We ran PBEsol+DMFT on tetragonal LaCoPO (lanthanum cobalt oxyphosphide) [P4/nmm, #129] and found that its Sommerfeld coefficient is 8.208 mJ/(mol K²). We ran PBEsol+DMFT on rhombohedral intermetallic ZrNbFe3Co [R3m, #160] and found that its Sommerfeld coefficient is 37.134 mJ/(mol K²). When tetragonal intermetallic VNi2Ga [I4/mmm, #139] is calculated with PBEsol+DMFT, the Sommerfeld coefficient is 9.552 mJ/(mol K²). We ran PBEsol+DMFT on orthorhombic intermetallic Ta5Ru [Cmmm, #65] and found that its Sommerfeld coefficient is 10.752 mJ/(mol K²). When Fe5B2Si [I4/mcm] (at 3 GPa) is calculated with PBEsol+DMFT, the Sommerfeld coefficient is 69.272 mJ/(mol K²). When Z-phase NbCrN is calculated with PBEsol+DMFT, the Sommerfeld coefficient is 3.192 mJ/(mol K²). When tetragonal intermetallic TiCuAl2 [P4/mmm, #123] is calculated with PBEsol+DMFT, the Sommerfeld coefficient is 4.780 mJ/(mol K²). When tetragonal VMoN (vanadium molybdenum nitride) [P4/nmm, #129] is calculated with PBEsol+DMFT, the Sommerfeld coefficient is 5.214 mJ/(mol K²). We ran PBEsol+DMFT on the (010) surface of V2Se3 [Cm] (15.5 Å film) and found that its Sommerfeld coefficient is 14.330 mJ/(mol K²). We ran PBEsol+DMFT on NbW2S2Se4 [P3m1] and found that its Sommerfeld coefficient is 7.785 mJ/(mol K²). We ran PBEsol+DMFT on HfCo2B2 [I4/mmm] and found that its Sommerfeld coefficient is 4.630 mJ/(mol K²). When tetragonal intermetallic Zr3Fe2Ir (110) [P4/mmm, #123] (thickness t = 4.5 Å) is calculated with PBEsol+DMFT, the Sommerfeld coefficient is 46.302 mJ/(mol K²). We ran PBEsol+DMFT on orthorhombic Ti4C3O [Cmmm, #65] and found that its Sommerfeld coefficient is 5.968 mJ/(mol K²). We ran PBEsol+DMFT on rhombohedral LaNiO3 (lanthanum nickel oxide) [R-3c, #167] and found that its Sommerfeld coefficient is 10.425 mJ/(mol K²). Experimentally, it has a Sommerfeld coefficient of 11.7 mJ/(mol K²) (on a single crystal). We ran PBEsol+DMFT on VFeCoAg [Pmmm] and found that its Sommerfeld coefficient is 31.764 mJ/(mol K²). When cubic Nb3Sb (niobium antimonide) [Pm-3n, #223] (4 GPa) is calculated with PBEsol+DMFT, the Sommerfeld coefficient is 3.964 mJ/(mol K²). When Nb3Sb (A15, Pm-3n) at ambient pressure is measured, the Sommerfeld coefficient is 4.4 mJ/(mol K²) (heat capacity). When orthorhombic intermetallic Rh3Ni5 [Cmmm, #65] is calculated with PBEsol+DMFT, the Sommerfeld coefficient is 56.600 mJ/(mol K²). We ran PBEsol+DMFT on orthorhombic ordered VS0.5Se1.5 [Pmn2_1, #31] and found that its Sommerfeld coefficient is 15.459 mJ/(mol K²). We ran PBEsol+DMFT on orthorhombic SrLaPd4As4 (strontium lanthanum palladium arsenide) [Cmmm, #65] and found that its Sommerfeld coefficient is 6.97 mJ/(mol K²). When tetragonal KFeP (potassium iron phosphide) [P4/nmm, #129] (1.5 GPa) is calculated with PBEsol+DMFT, the Sommerfeld coefficient is 4.356 mJ/(mol K²). We ran PBEsol+DMFT on trigonal ordered W0.5Mo0.5SiC2 [P3m1, #156] and found that its Sommerfeld coefficient is 4.920 mJ/(mol K²). We ran PBEsol+DMFT on 1T-palladium diselenide (PdSe2) [P-3m1, #164] and found that its Sommerfeld coefficient is 3.045 mJ/(mol K²). When orthorhombic RuCo2NiPtAl5 [Amm2, #38] is calculated with PBEsol+DMFT, the Sommerfeld coefficient is 16.42 mJ/(mol K²). When rhombohedral Zr2Mo2C3 (zirconium molybdenum carbide) [R-3m, #166] is calculated with PBEsol+DMFT, the Sommerfeld coefficient is 7.497 mJ/(mol K²).